DFT results

Rb2TcCl5F [I4mm, #107]
functional: r²SCAN+rVV10
quadrupole coupling size (Tc): 14.4 MHz
highest NQR line (Tc): 2.39 MHz
field gradient Vzz (F): 10.8 ×10²¹ V/m²
field gradient's asymmetry (F): 0.00

Sc3Pd4Ga [P4/mmm, #123]
functional: r²SCAN
shear modulus: 30.7 GPa
Young's modulus: 85.2 GPa
Poisson ratio: 0.39
density: 7.73 g/cm³
hydrostatic bulk modulus: 128 GPa
universal anisotropy index: 0.82

Ag3In [P63/mmc, #194], on the lattice of Pd3In
functional: HSE
calculated band gap: 0.0 eV

TiNbC2 [R-3m, #166]
functional: r²SCAN
bulk modulus: 287 GPa

Sr3Fe2PdO9 [P-3m1, #164]
functional: r²SCAN+U
net magnetic moment: 0.6 μB/atom

ordered Ge0.75Si0.25O2 [P3221, #154]
functional: r²SCAN
volume: 13 Å³/atom

YSc2InN4 [P4mm, #99], +0.75% biaxial strain in the (001) plane
functional: MS0
calculated smallest direct gap: 0.949 eV

CaEu(CN2)Cl2 [Cm, #8]
functional: r²SCAN
net magnetic moment: 1.0 μB/atom

Rb2PbCuF6 [I4/m, #87]
functional: r²SCAN+U
mean Bader basin volume (Rb): 25.1 Å³
mean Bader basin volume (Pb): 20.5 Å³
mean Bader basin volume (Cu): 9.1 Å³
mean Bader basin volume (F): 15.4 Å³

La2NiO4 [I4/mmm], neutral O vacancy, site 4c at 0 0.5 0, O-rich
functional: r²SCAN+U
remark: Another defect let the crystal relax to a form that is 4 meV per atom lower, so the crystal is unstable at 0 K, and these numbers are for the undistorted form
formation energy: 5.0 eV

Ba3Rh2HfO9 [P-3m1, #164]
functional: r²SCAN
net magnetic moment: 0.1 μB/atom

CaB4S7 [Pmn21, #31], at 600 K
functional: r²SCAN
lattice thermal conductivity within one 100 nm grain (a): 1.1 W/(m K)
lattice thermal conductivity within one 100 nm grain (b): 1.6 W/(m K)
lattice thermal conductivity within one 100 nm grain (c): 1.9 W/(m K)

TiOCl (titanium(III) oxychloride) [Pmmn, #59]
functional: r²SCAN+U+rVV10
Neel temperature: 13 K
mean field temperature: 70 K
Curie Weiss temperature: -54 K

Sr2Zn2As3 [C2/m, #12]
functional: r²SCAN
volume: 24 Å³/atom
measured: volume 23.86 Å³/atom (173 K, diffraction)

TiFeOsSi [F-43m], (331) surface, no spin
functional: r²SCAN
remark: may be polar
surface energy: 3.1 J/m2

Ni23P6 [Fm-3m, #225], double counting: fixed, bands: pbesol, kelvin: 600
functional: PBEsol+DMFT at 600 K with a fixed double counting
magnetic ions' share of the states at the poorer edge of the gap by DMFT, taken as 0 if there is no gap or a wide band sets it: 0.00 %

YGG (yttrium gallium garnet)
functional: HSE
calculated band gap: 5.3 eV
measured: band gap 6.6 eV (garnet, 298 K)

Ba2PdSn3 [Fmmm, #69]
functional: r²SCAN
colour CIELAB (L*): 70
colour CIELAB (a*): -1
colour CIELAB (b*): 1
colour CIELAB (C*): 2

Ru2HfGe [Fm-3m, #225]
functional: r²SCAN
states at Fermi level with spin-orbit coupling: 0.013 per eV per atom

PdAg2Zn6 [P-62m, #189]
functional: r²SCAN
mean Bader charge (Pd): -0.65 e
mean Bader charge (Ag): -0.38 e
mean Bader charge (Zn): 0.24 e

CaOF [C2/m, #12]
functional: r²SCAN
calculated band gap: 4.2 eV

Sr4SbAsO [I4mm, #107], at 600 K
functional: r²SCAN+rVV10
median free path (heat carriers): 12 nm
median speed (heat carriers): 2.4 km/s
median lifetime (heat carriers): 4.2 ps

Ti6Nb2Pd3Pt [I4mm, #107]
functional: r²SCAN
remark: doubtful: the cell and its end members may not have kept one structure
energy of mixing from Ti3NbPd2 and Ti3NbPt2 in the P4/mmm structure: -8.864 meV/atom

AuIrS2 [R-3m, #166]
functional: HSE
calculated band gap: 2.1 eV